DFT results

DFT-r2SCAN gives orthorhombic OS4SnSr3 in Pca2_1 a calculated electronic band gap of 2.79 eV.
HSE06+D3 gives Pd2HfGa in Fm-3m a formation energy from the elements of -0.91 eV/atom.
DFT-r2SCAN gives orthorhombic BaIn2Si2 in Cmcm a bulk elastic modulus of 50 GPa.
DFT-r2SCAN gives calcite-type GaBO3 in R-3c an atomic volume of 8.6 Å³ per atom. Measurements on it find a volume of 8.53 Å³/atom (100 K, diffraction).
r²SCAN+rVV10 predicts that rhombohedral Bi3Na3PaTe8 in R-3m has an energy above hull (E_hull) of 25 meV per atom, an E_coh per atom of 3.23 eV/atom, a density ρ of 6.30 g/cm³ and a formation energy with SOC of -0.650 eV/atom.
the study of adsorption in HSE06 (starting from r²SCAN+rVV10's structures) predicts that a monoclinic As2Se2Te(100) slab in C2/m has a HSE06 adsorption energy of CO of -0.02 eV.
DD-RSH-CAM with spin-orbit coupling predicts that rhombohedral La3S6Y in R-3 has a calculated excess of the smallest direct bandgap over the fundamental bandgap at the DD-RSH-CAM level of 0.00 eV.
r²SCAN with HSE06 band edges gives Ti vacancy in TiNb3O6 in R-3 (in the growth that favours it most) a formation energy in the -4 charge state with the Fermi level at the valence band maximum of 6.78 eV.
DFT-r2SCAN gives rhombohedral Ca2Pd8PtSr in R-3m a 11 component of the elastic stiffness tensor in Voigt notation of 179 GPa, a 12 component of the elastic stiffness tensor in Voigt notation of 89.1 GPa, a 13 component of the elastic stiffness tensor in Voigt notation of 81.5 GPa, a 33 component of the elastic stiffness tensor in Voigt notation of 204 GPa, a 44 component of the elastic stiffness tensor in Voigt notation of 39.5 GPa and a 14 component of the elastic stiffness tensor in Voigt notation of 9.1 GPa.
DFT-r2SCAN gives orthorhombic AlGa2Sr in Pnma an electronic DOS at the Fermi energy of 0.27 per eV per atom.
r²SCAN+rVV10 with HSE06 band edges predicts that a 1T-PtTe2(0001) contact on monoclinic Y2SiO5(10-1) (remark: this method failed a lab check: a barrier's change between two metals on one substrate) has an n-SBH of 3.18 eV and a p-SBH of 3.38 eV.
DFT-PBEsol predicts that CaInAlTe4 in P4/nbm has an elastic stiffness coefficient c33 of 71.00 GPa, an elastic stiffness coefficient c44 of 15.02 GPa, a highest Γ-point phonon frequency of the simulation cell of 320.5 cm-1, a polycrystalline Poisson's ratio ν (Hill average) of 0.266, a longitudinal wave velocity of the polycrystalline aggregate of 3.073 km s⁻¹ and a transverse wave speed c_T in a polycrystalline solid of 1.735 km s⁻¹.
DFT-PBEsol predicts that tetragonal BaFLiSe in P4/nmm has a hole eff. mass (directional harmonic avg.) of 0.823 m_e, a Hill-averaged shear modulus G_H of 26.47 GPa, an E_VRH of 66.32 GPa, an elastic stiffness coefficient c11 of 91.13 GPa and an elastic stiffness coefficient c12 of 19.81 GPa.
r²SCAN+rVV10 gives monoclinic Br6Ca2Hg in C2/m a single-layer electron affinity of 4.66 eV, an out-of-plane distance between a layer's outermost nuclei of 3.25 Å, a strain ε of the layer when freed from the bulk of 0.0 %, an interlayer d-spacing of the bulk of 6.30 Å and a closest atomic contact between neighboring layers of 3.91 Å.
DFT-r2SCAN gives hexagonal Fe3Ge2Mn3 in P-6m2 a d ln M/d ln V of 0.98 and a bulk modulus of 107 GPa.
DFT-HSE06 predicts that rhombohedral KLaS2 in R-3m has an electronic dielectric constant of 4.26, a refractive index n of 2.06, a birefringence δ of 0.241, a R (below E_g) of 0.121 and an electronic polarizability volume of 14.3 Å³ per formula unit.
DFT-r2SCAN predicts that rhombohedral Ag6F12Ge in R-3 (remark: may be too low, without LO-TO splitting) has a max. phonon frequency of 597 cm-1.
DFT-r2SCAN predicts that Y3SbO7 in P-1 has an rms displacement of O along the a axis at 298 K of 0.074 Å, a √⟨u_b²⟩ of O at 298 K of 0.083 Å and a √⟨u_c²⟩ of O at 298 K of 0.079 Å.
DFT-r2SCAN predicts that HfZr3Fe8 in R3m has a ħω_p of 3.38 eV, a root-mean-square Fermi velocity of 3.40 ×10⁵ m/s, a ρλ of 15.9 ×10⁻¹⁶ Ω m², a minimum plasma frequency of 3.37 eV, a max. plasma freq. of 3.38 eV and a ρλ along the most favorable axis of 15.8 ×10⁻¹⁶ Ω m².
DFT-r2SCAN predicts that LaRhSi3 in I4mm has a mean density of states in a window of roughly ±0.4 eV centred on E_F of 0.318 states/eV per atom.
DFT-r2SCAN predicts that Co6ZnAs4 in P-6m2 has a magnetization M of 0.23 Bohr magnetons per atom.
r²SCAN+rVV10 predicts that monoclinic CoIrPt2Te6 in P2/m has a formation energy from the elements of -0.33 eV/atom.
DFT-r2SCAN predicts that Ce3CdAlS7 in P63 (at 300 K) has a cubic anharmonic force as a percentage of the harmonic force at classical thermal displacements of 18, a Γ_4ph as a percentage of Γ_total for heat-carrying phonons of 6 and a tunnelling contribution as a percentage of thermal conductivity of 20.
DFT-r2SCAN predicts that orthorhombic AuGe2 in Pnnm has an ε_2^inter(3 eV) of 23 and an ε_2^inter(5 eV) of 4.8.